DFT results

RPA@r2SCAN gives ZnSe [#194] a total energy with respect to the NaCl-type structure of -2.84 meV atom⁻¹.

r²SCAN gives Ag7Au3In2 [Cmmm] a N_4d(EF) of Ag in states/(eV·Ag atom) of 0.041, a N_5d(EF) of Au in states/(eV·Au atom) of 0.067, a N_5s(EF) of In in states/(eV·In atom) of 0.097 and a N_5p(EF) of In in states/(eV·In atom) of 0.49.

r2SCAN+rVV10 predicts that CsPb2ScBr8 [#2] has a heat of formation of -1.52 eV atom⁻¹.

r²SCAN gives La2RhPt [Amm2] (remark: metallic, and in good metals electrons carry most of the heat) a B/G of 3.99, a vl of 3.42 km s⁻¹, a transverse sound velocity of 1.48 km s⁻¹, a Debye-averaged speed of sound of 1.68 km s⁻¹, a θ_Debye of 172 K and a κph,min of 0.42 W/m·K.

r2SCAN+rVV10 gives TcH3C2O2Cl2 [#2] a ⟨V_Bader⟩(Tc) of 12.9 Å³, a ⟨V_Bader⟩(H) of 6.2 Å³, a ⟨V_Bader⟩(C) of 7.5 Å³, a ⟨V_Bader⟩(O) of 14.6 Å³ and a ⟨V_Bader⟩(Cl) of 29.0 Å³.

r2SCAN with spin–orbit coupling predicts that p-type transport in CaYCuSe2S [#63] has a thermopower at 300 K for a doping level of 1e+18 cm⁻³ of 501 μV/K, a thermopower at 300 K for a doping level of 1e+19 cm⁻³ of 310 μV/K, a thermopower at 300 K for a doping level of 1e+20 cm⁻³ of 154 μV/K and a thermopower at 300 K for a doping level of 1e+21 cm⁻³ of 58 μV/K.

r²SCAN gives Zr2TiRh4As4 [#6] a Zr 4d orbital occupancy per atom of 3.0, an occupied Zr 4d band centre relative to EF of -2.82 eV, a Ti 3d orbital occupancy per atom of 2.9, an occupied Ti 3d band centre relative to EF of -1.98 eV, a Rh 4d orbital occupancy per atom of 8.3 and an occupied Rh 4d band centre relative to EF of -3.01 eV.

r2SCAN+rVV10 predicts that amorphous Ge46Te28Se26 (remark: a learned potential made the glass) has a density of 5.089 g/cc, a Young's modulus (Y) of 27.006 GPa, a ⟨CN⟩ of 2.917, an average bond distance of 2.589 Å and a formation energy E_f of -0.038 eV atom⁻¹.

r2SCAN+rVV10 predicts that C9H13Cl2NO2 [#4] has a nitrogen electric field gradient (Vzz) of -7.87 ×10²¹ V/m², an EFG asymmetry (N) of 0.12, a N quadrupolar coupling constant CQ (absolute value) of 3.89 MHz and a highest N NQR frequency of 3.04 MHz.

PBEsol gives RbZnP [#187] (remark: doubtful) a ⟨ε∞⟩ of 8.147 and a directionally averaged long-wavelength refractive index of 2.854.

HSE06 predicts that a defect pair of substitutional C on the O site and a native Ga interstitial in monoclinic Ga2O3 has a (3+/1+) transition level above the valence band of 1.96 eV and a (3+/1+) transition level below the conduction band of 2.23 eV.

r2SCAN+rVV10 gives C6H12N2Te4Sn [#15] a directionally averaged hole effective mass (harmonic mean) of 0.959 mₑ.

r²SCAN predicts that Pt3CuGe6 [#166] has an a-axis length of 4.079 Å, a cell length c of 36.52 Å, a density of 10.27 g/cc, a mean nearest-neighbour distance of 2.562 Å, a distance from platinum to the closest atom in its first coordination shell of 2.518 Å and a maximum first-shell bond length around platinum of 2.674 Å.

r²SCAN gives Ba3Al2Sb4 [Pnnm] (temperature: 300) a largest principal value of the r2SCAN BTE lattice thermal conductivity tensor at 300 K of 2.89 W/m·K, an average lattice thermal conductivity κL at 300 K without isotope scattering (Boltzmann transport equation, r2SCAN) of 2.01 W/m·K, a Γ_4ph/Γ_total of heat-carrying phonons at 300 K (r2SCAN, BTE) of 6.7 %, a mean free path above which phonons carry half of the heat at 300 K (Boltzmann transport, r²SCAN) of 24.2 nm, a lattice thermal conductivity κa at 300 K from r2SCAN BTE calculations of 1.37 W/m·K and a b-axis κl at T = 300 K obtained by solving the BTE with the r²SCAN functional of 1.74 W/m·K.

r²SCAN predicts that MnCoGe [P63mc] (remark: the magnetic order is undecided) has a net magnetic moment μ of 0.00 μB per atom. In experiments on MnCoGe (Pnma), the net moment is 1.38 μB/atom.

r2SCAN+rVV10 predicts that AcMgGeCl [#166] has a shortest Mg–Ge distance of 2.76 Å and a shortest Ac–Cl distance of 3.06 Å.

r²SCAN predicts that TmCo5P3 [#62] has a shortest Co–P distance of 2.14 Å and a shortest Tm–P distance of 2.75 Å.

PBEsol predicts that Cu7Te [Fm-3m] has a wavenumber of the lowest-lying optical phonon at the Brillouin zone centre (negative if imaginary) of 79.33 cm-1, an electron-phonon coupling constant λ of 0.429 and an electron mean free path (EMFP) at 300 K of 7.650 nm.

r²SCAN gives V5W3 [#65] an elastic tensor component C11 of 332 GPa, an elastic tensor component C12 of 205 GPa, an elastic tensor component C13 of 179 GPa, an elastic tensor component C22 of 331 GPa, an elastic tensor component C23 of 173 GPa and an elastic tensor component C33 of 369 GPa.

r²SCAN gives ScRhSi [#62] an electron-phonon resistivity at 300 K of 45.0 μΩ-cm.

MACE-MPA-0 (machine-learned potential) predicts that La3P2S [#164] has a stiffness matrix element C44 of 54.06 GPa, a Poisson's ratio (Hill) of 0.251, a vL (polycrystal) of 5.033 km s⁻¹, a transverse acoustic velocity vT in polycrystalline form of 2.902 km s⁻¹ and a ΘD (elastic) of 319.7 K.

r²SCAN predicts that Ca2Pt12Ge7 [P-3] has a Pt 5d orbital occupancy per atom of 9.0, an occupied Pt 5d band centre relative to EF of -3.79 eV, a Ge 4s orbital occupancy per atom of 1.5, an occupied Ge 4s band centre relative to EF of -9.80 eV, a Ge 4p orbital occupancy per atom of 2.9 and an occupied Ge 4p band centre relative to EF of -4.70 eV.

r²SCAN predicts that SrAg2InAl [Imm2] has an unscreened intraband plasma energy of 5.22 eV, a smallest principal value of unscreened ħω_p of 4.84 eV, a lowest-energy plasmon of 10.74 eV, a LSPR quality factor −ε′/ε″ (λ = 633 nm) of 0.64, a solar absorptance of an opaque sample of 33 % and a visible light transmittance of a 10 nm film of 26 %.

OFR2 predicts that Cr3PdN [#221] has a heat of formation of -0.30 eV atom⁻¹.

r²SCAN predicts that Hf2TiNi9 [#123] has a density of states at the Fermi energy including spin-orbit interaction of 0.15 per eV per atom and an E_coh with spin-orbit coupling of 5.28 eV atom⁻¹.

r²SCAN predicts that MgHf3Fe8 [#160] has a ρλ product along the least favorable axis of 27.5 ×10⁻¹⁶ Ω m² and a charge-current spin polarization Pj of 50 %.

r²SCAN predicts that Ti6NbN7 [R-3] has a net magnetic moment μ of 0.00 μB per atom.

r2SCAN+SOC gives TaNb4Mo [#65] (+2% uniaxial strain parallel to [100]) an electronic DOS in a window of about ±0.2 eV centered on the Fermi energy of 1.174 states/eV per atom.

PET-OMat-S+D3(BJ) (machine-learned potential) predicts that ZrS3 [#11] has an average volume per atom of 20.1 Å3/atom.

HSE06 with spin–orbit coupling predicts that Al0.6875Ga0.3125N/AlN on Al0.375Ga0.625N(10−10) has an Ec(AlN) - Ec(Al0.6875Ga0.3125N) of 0.459 eV, a calculated band gap of Al0.6875Ga0.3125N of 4.55 eV and a calculated band gap of AlN of 5.37 eV.

r2SCAN+U predicts that Na5V3F14 [Cccm] has a ⟨V_Bader⟩(Na) of 8.8 Å³, a ⟨V_Bader⟩(V) of 7.7 Å³ and a ⟨V_Bader⟩(F) of 14.8 Å³.

r²SCAN predicts that Na5AuO4 [#12] has a mh* along [101] of 1.7 mₑ, a hole mass along the b-axis of 3.6 mₑ and a mh* along [10−1] of 13 mₑ.